| formula | symmetry | system | functional | remark | result | observed |
|---|---|---|---|---|---|---|
| film of hexagonal BN(0001) on ScN(100) | - | - | r2SCAN+rVV10 | - | separation work 0.425 J m⁻²; minimum atom–atom distance between film and substrate 3.27 Å; interface dipole barrier -0.365 eV | - |
| SnCa2O4 | #74 | temperature: 600 K | DFT (r2SCAN) | - | lattice contribution to the thermal conductivity 6.1 W/m-K; isotopically pure κ_ph 6.1 W/m-K; κ_ph with boundary scattering for 100 nm grains 4.3 W/m-K; lattice heat diffusivity 2.3 mm²/s; volumetric specific heat at constant volume 2.66 MJ/(m³ K); heat-capacity-weighted anharmonic phonon linewidth as a percentage of frequency 2.8 | - |
| Ti2ZrBa3O9 | #164 | conduction-band electrons | r2SCAN + spin-orbit coupling | - | S at carrier concentration 1e+18 cm⁻³ and T = 600 K -719 μV/K; S at carrier concentration 1e+19 cm⁻³ and T = 600 K -521 μV/K; S at carrier concentration 1e+20 cm⁻³ and T = 600 K -325 μV/K; S at carrier concentration 1e+21 cm⁻³ and T = 600 K -145 μV/K | - |
| ordered Sr0.8Ca0.2O | #87 | O vacancy (V_{O}), Wyckoff position 2b at (0, 0, 0.5) | DD-RSH-CAM | further charges may be stable | transition level ε(2+/1+) measured from the VBM 3.40 eV; transition level ε(2+/1+) measured down from the CBM 3.12 eV; transition level ε(1+/0) measured from the VBM 4.94 eV; transition level ε(1+/0) measured down from the CBM 1.57 eV | - |
| Al2GaLa | #63 | - | DFT (r2SCAN) | - | (ρλ)_max (worst transport axis) 38.2 ×10⁻¹⁶ Ω m² | - |
| CuAu-ordered GaAs0.5P0.5 | #115 | temperature: 300 K | DFT (r2SCAN) | - | κ_L along a 48 W/m-K; LTC along the b-axis 48 W/m-K; lattice thermal conductivity along [001] 40 W/m-K | GaAs0.5P0.5 (alloy, F-43m): thermal conductivity = 0.14 W/(cm K) (polycrystal, 273 K, Te-, Se- or Si-doped, n = 2-4e18 cm-3) |
| C12H8FN3 | #2 | - | r2SCAN+rVV10 | - | effective mass of electrons 3.10 m₀ | - |
| ZnPd2Ba6 | #162 | - | DFT (r2SCAN) | - | electric field gradient V_zz at Ba 6.19 ×10²¹ V/m²; η of the EFG at Ba 0.92; magnitude of the Ba quadrupole coupling constant 35.3 MHz; highest NQR transition frequency for Ba 20.0 MHz | - |
| NbTl3O4 | #44 | - | DFT (r2SCAN) | - | m*_DOS (electrons) 2.1 m₀; CB effective density of states at 300 K 7.9e+19 cm^-3; E_CB2 − E_CB1 1.15 eV; hole effective mass 1.1 m₀; m*_DOS,h 1.8 m₀; valence-band effective DOS at 300 K 5.9e+19 cm^-3 | - |
| UCs2O2Cl4 | #12 | (010)-plane biaxial strain: +4.5%, cell clamped out of plane | hybrid DFT (HSE06) | - | calculated E_g^dir 4.263 eV | - |
| PdPt2Cu5 | I4/mmm | - | DFT (r2SCAN) | - | (ρλ)_max (worst transport axis) 13.3 ×10⁻¹⁶ Ω m² | - |
| ZnRh3Mg2 | #65 | (110)-oriented surface, top layer Rh, then Mg, Rh and Zn | DFT (r2SCAN) | - | work function Φ 4.30 eV | - |
| Ga10PdSr2 | #139 | - | DFT (r2SCAN) | - | optical dielectric constant (real part, 633 nm) -1.0; imaginary part of the dielectric function at 633 nm 23 | - |
| Sr3Ni4Sn4 | I-43m | - | DFT (r2SCAN) | - | partial DOS of Sr 4d states at E_F per eV and Sr atom 0.22; partial DOS of Ni 3d states at E_F per eV and Ni atom 0.21; partial DOS of Sn 5s states at E_F per eV and Sn atom 0.015; partial DOS of Sn 5p states at E_F per eV and Sn atom 0.25 | - |
| Zn2SrP2 | #164 | - | DD-r2SCANH with spin-orbit coupling | - | calculated energy gap 1.62 eV | band gap = 1.7 eV (powder, diffuse reflectance) |
| ordered Cd0.2Zn0.8Se | #160 | Li replacing Cd (Li_{Cd}) | DD-RSH-CAM | further charges may be stable | transition level ε(0/1−) measured from the VBM 0.53 eV; transition level ε(0/1−) measured down from the CBM 1.92 eV | - |
| BaLiPO4 | #159 | conduction-band electrons | r2SCAN + spin-orbit coupling | - | peak thermoelectric power factor per relaxation time at 300 K 3.1 ×10¹⁰ W/(m K² s); peak thermoelectric power factor per relaxation time at 600 K 8.5 ×10¹⁰ W/(m K² s); peak thermoelectric power factor per relaxation time at 900 K 15 ×10¹⁰ W/(m K² s) | - |
| NiCo3Si8 | #221 | - | DFT (r2SCAN) | - | optical dielectric constant (real part, 633 nm) 3.8; imaginary part of the dielectric function at 633 nm 4.9 | - |
| PbTe | I4/mmm | - | r2SCAN+rVV10 | elastically unstable | density ρ 7.64 g cm⁻³ | PbTe (rock-salt, Fm-3m): density = 8.22 g/cm³ |
| AlZnSr2 | #160 | - | DFT (r2SCAN) | - | calculated energy gap 0.00 eV | - |
| BiGa2In6 | #12 | - | DFT (r2SCAN) | - | electric field gradient V_zz at Ga 3.37 ×10²¹ V/m²; η of the EFG at Ga 0.02; magnitude of the Ga quadrupole coupling constant 13.9 MHz; highest NQR transition frequency for Ga 6.96 MHz; electric field gradient V_zz at Bi 30.1 ×10²¹ V/m²; η of the EFG at Bi 0.88 | - |
| AgLa4Se2S | #10 | - | r2SCAN+rVV10 | metallic, and in good metals electrons carry most of the heat | bulk modulus divided by modulus of rigidity 2.46; P-wave velocity V_P 4.13 km/s; shear sound velocity 2.12 km/s; v_m 2.38 km/s; Debye temperature (Θ_D) 233 K; minimum lattice thermal conductivity 0.51 W/m-K | - |
| Zn2HgSe3 | #9 | temperature: 300 K | r2SCAN+rVV10 | - | median phonon mean free path for heat conduction 24 nm; median group velocity of heat-carrying phonons 1.7 km/s; median relaxation time of heat-carrying phonons 14 ps | - |
| NaCl-type TmSb | - | - | r2SCAN + spin-orbit coupling | The undoped crystal's own electrons and holes change the coefficient by 10 μV/K or more up to 10²¹ per cm³ at 300 K, up to 10²¹ at 600 K and up to 10²¹ at 900 K, and the second set's often at heavier doping and lower temperature too. Those values, of which some even have their sign reversed, hang on the overlap, and on giving electrons and holes the same relaxation time. r2SCAN can close a real gap. In the DFT code and without spin-orbit coupling, HSE06 gives these bands no gap | electrical conductivity per relaxation time σ/τ of the undoped material at 300 K 120 ×10¹⁸ per Ω m s; electrical conductivity per relaxation time σ/τ of the undoped material at 600 K 120 ×10¹⁸ per Ω m s; electrical conductivity per relaxation time σ/τ of the undoped material at 900 K 120 ×10¹⁸ per Ω m s | - |
| TaNb3AsP3 | Cm | -4.5% biaxial strain in the (001) plane, other dimensions held | PET-MAD-S 1.6 (machine-learned potential) | - | strain energy 86.92 meV/atom; avg. in-plane stress (+ = tension) -21.15 GPa | - |
| Zr2Co3Al | P63/mmc | (10-10) surface, 13.1 Å film | r2SCAN+rVV10 | - | D(E) averaged from about 0.2 eV below to about 0.2 eV above E_F 0.918 states/eV per atom | - |
| C34H26Co2N8O10 | #2 | - | r2SCAN+rVV10 | - | first-order pressure coefficient of the electronic gap -136 meV/GPa; calculated band gap volume deformation potential 1.68 eV; calculated logarithmic volume derivative of the minimum direct bandgap 1.68 eV; d ln μ/d ln V of the magnetic moment μ 0.00; K 12.3 GPa | - |
| ReFePd | P3m1 | on the lattice of ReFeNi | r2SCAN+SOC | - | D(E) averaged from about 0.2 eV below to about 0.2 eV above E_F 0.848 states/eV per atom | - |
| ordered Mg0.8Zn0.2Se | #160 | Zn vacancy (V_{Zn}), growth conditions giving the lowest defect formation energy | r2SCAN+rVV10 with HSE06 band edges | further charges may be stable | defect formation enthalpy with the Fermi energy at midgap 1.54 eV | - |
| Pt(001)/LiYF4(101) (scheelite structure) | - | - | r2SCAN+rVV10 | - | film–substrate separation 2.08 Å | - |
| As2OS2 | #36 | - | r2SCAN+D3(BJ) | without LO-TO splitting | highest Γ-point phonon frequency 811 cm-1 | - |
| CoLa4Cl5 | #12 | - | r2SCAN+rVV10 | - | elastic modulus c11 81.6 GPa; elastic modulus c12 22.4 GPa; elastic modulus c13 16.3 GPa; elastic modulus c22 86.2 GPa; elastic modulus c23 33.2 GPa; elastic modulus c33 39.1 GPa | - |